Computed values

We ran r2SCAN+D4 on CaIrO3-type MgSiO3 (-1% uniaxial strain along [010]) and found that its lowest optical-branch frequency at the BZ center (negative for an imaginary mode) is 220.3 cm^-1, its orientationally averaged electronic relative permittivity εr,∞ is 3.175 and its mean long-wavelength refractive index is 1.782. When unstrained MgSiO3 (Pbca) is measured, the electronic permittivity is 2.69 (along b, 60 K, polarised infrared reflectance). When unstrained MgSiO3 (clinoenstatite) is measured, the refractive index is 1.66 (at 589 nm, single value).